Computed values

Formula & Symmetry & System & measured & Theory & Remark & Result \\
\hline
monoclinic BaSi$_4$O$_9$ & C2/m, No. 12 & - & - & DFT (r2SCAN) & - & modulus of rigidity 34 GPa; modulus of elasticity 81 GPa \\
monoclinic hafnium(IV) oxide & - & Sn–Ca complex ($\mathrm{Sn_{Hf}}$–$\mathrm{Ca_{Hf}}$) & - & DFT (r2SCAN) & the host may rearrange around Ca_Hf–Sn_Hf(0); the host may rearrange around Ca_Hf(0) & binding energy of the complex for ($\mathrm{Ca_{Hf}}$-$\mathrm{Sn_{Hf}}$)$^{0}$ from $\mathrm{Ca_{Hf}}^{0}$ + $\mathrm{Sn_{Hf}}^{0}$ (positive if bound) 0.29 eV \\
hexagonal NbKS$_2$ & P$\bar{6}$m2, No. 187 & - & - & PET-MAD-S 1.6 (machine-learned potential) & - & stiffness matrix element C44 40.69 GPa; ν (Hill average) 0.239; longitudinal wave velocity of the polycrystalline aggregate 5.830 km/s; transverse wave speed c$_T$ in a polycrystalline solid 3.413 km/s; Debye temperature derived from elastic moduli 414.1 K \\
tetragonal monostrontium ruthenate & I4/mcm, No. 140 & uniaxial [001] strain of -1% & - & DFT (r2SCAN) & without LO-TO splitting & highest optical phonon frequency at Γ 676 cm^-1 \\
amorphous Hf76Ti24 oxide & - & - & - & r2SCAN+rVV10 & a learned potential made the glass; this method failed its lab check; its conductivities tend to be low & Allen–Feldman thermal conductivity κ$_{AF}$ at T = 600 K 1.02 W m⁻¹ K⁻¹ \\
monoclinic CuAl(11$\bar{2}$) grown on rhombohedral RbNdS$_2$(10$\bar{1}$4) & - & - & - & r2SCAN+rVV10 & - & closest atomic contact across the interface 2.27 Å; interface dipole 1.50 eV \\
orthorhombic ordered BaTe$_{0.2}$Se$_{0.8}$(001) surface & Immm, No. 71 & half a layer of BaTe termination above Se, from the bulk band edges & - & hybrid DFT (HSE06) & - & surface IP 5.2 eV \\
Mg4GeSe5 & I4/m & +1% biaxial strain in the (001) plane & - & DFT (r2SCAN) & - & energy difference ΔE with respect to the unstrained lattice 1.886 meV per atom; mean in-plane stress (negative in compression) 1.399 GPa \\
Pnma SrGd2O4(100) on P43212 Y2Ge2O7(100) & - & - & - & r2SCAN+rVV10 with HSE06 band edges & 4f levels left out & valence band discontinuity ΔE$_v$ (positive if higher in the film) 2.30 eV; conduction band discontinuity ΔE$_c$ (positive if higher in the film) 1.56 eV \\
AuBr3 & P-1 & - & AuBr3 (P21/c): volume 30.66 Å³/atom (diffraction) & rVV10 & - & mean atomic volume 30 Å³/atom \\
tetragonal Zr$_2$ScGe$_2$ & P4/mbm, No. 127 & - & - & DFT (r2SCAN) & - & real part of the dielectric function at 633 nm 8.0; dielectric loss factor ε″ at 633 nm wavelength 17 \\
K2Zn3SnP4 & Cm & - & - & DFT (r2SCAN) & - & E$_{hull}$ 10 meV per atom; energy of cohesion 2.75 eV per atom; crystal density 3.74 g/cc; ΔH$_f$ (incl. SOC) -0.454 eV per atom \\
C5H9Cl2N3 & P21/c & - & - & r2SCAN+rVV10 & - & avg. Bader vol. (C) 9.9 Å³; avg. Bader vol. (H) 4.1 Å³; avg. Bader vol. (N) 12.3 Å³; avg. Bader vol. (Cl) 34.3 Å³ \\
C14H32Cl8Fe2N4O6 & P-1 & - & - & r2SCAN+rVV10 & - & electron density-of-states effective mass 27 m_0; N$_c$ at 300 K 3.5e+21 cm⁻³; separation between the lowest conduction band and the next one of the same spin 0.00 eV; density of states effective mass of holes 12 m_0; effective density of states in the valence band at 300 K 1.1e+21 cm⁻³; valence-band separation E$_{v1}$ − E$_{v2}$ within the VBM spin channel 0.00 eV \\
tetragonal In$_2$Sr$_2$Ba$_2$N & I4$_1$/amd, No. 141 & - & - & r2SCAN+rVV10 & - & mean atomic volume 32 Å³/atom \\
monoclinic C$_7$H$_{19}$IN$_2$ & P2$_1$, No. 4 & - & - & r2SCAN+rVV10 shifted to the HSE06 gap & - & RI (long-wavelength limit) 1.65; optical permittivity ε$_{opt}$ 2.71; refractive index n (λ = 589 nm) 1.67; birefringence Δn at long wavelengths 0.014; optical anisotropy Δn (589 nm) 0.016; Abbe number 41 \\
monoclinic CuPO$_3$F·2H$_2$O & P2$_1$/c, No. 14 & - & - & r2SCAN+rVV10 & - & calculated band gap E$_g$ 1.8 eV \\
cubic BiPtCa & F$\bar{4}$3m, No. 216 & - & - & r2SCAN+rVV10 & - & mean atomic volume 25 Å³/atom \\
tetragonal SnRh$_6$Mo & P4/mmm, No. 123 & - & - & DFT (r2SCAN) & - & modulus of rigidity 130 GPa; modulus of elasticity 333 GPa; Poisson's ratio σ 0.28; crystal density 11.9 g/cc; bulk modulus B 251 GPa; universal anisotropy 0.24 \\
monoclinic PbPtS$_2$Se & C2/m, No. 12 & keeping the PtGeS$_2$Se lattice & - & r2SCAN+rVV10 & doubtful: a control may not isolate what it is meant to, or may not be quite as described & lowest Γ-point phonon frequency excluding acoustic modes (imaginary reported as negative) 18.02 cm^-1 \\
tetragonal Co$_4$VTi$_5$ & P4/mmm, No. 123 & - & - & DFT (r2SCAN) & - & spectral reflectance R(λ) at 450 nm 54 %; spectral reflectance R(λ) at 550 nm 50 %; spectral reflectance R(λ) at 633 nm 49 %; spectral reflectance R(λ) at 650 nm 49 % \\
kuznetsovite (Hg$_3$AsO$_4$Cl) & - & - & - & r2SCAN + spin-orbit coupling & - & valence-band spin-splitting energy 3 meV; spin-orbit-induced spin splitting in the conduction band 7 meV \\
orthorhombic Sc$_2$SbO & Pmmn, No. 59 & - & - & DFT (r2SCAN) & - & Sc 3d contribution to N(E$_F$) in states per eV per Sc atom 0.70; Sb 5s contribution to N(E$_F$) in states per eV per Sb atom 0.006; Sb 5p contribution to N(E$_F$) in states per eV per Sb atom 0.081; O 2p contribution to N(E$_F$) in states per eV per O atom 0.029 \\
trigonal HfIn$_2$Cl$_6$ & P$\bar{3}$m1, No. 164 & - & - & rev-vdW-DF2 & - & mean atomic volume 27 Å³/atom \\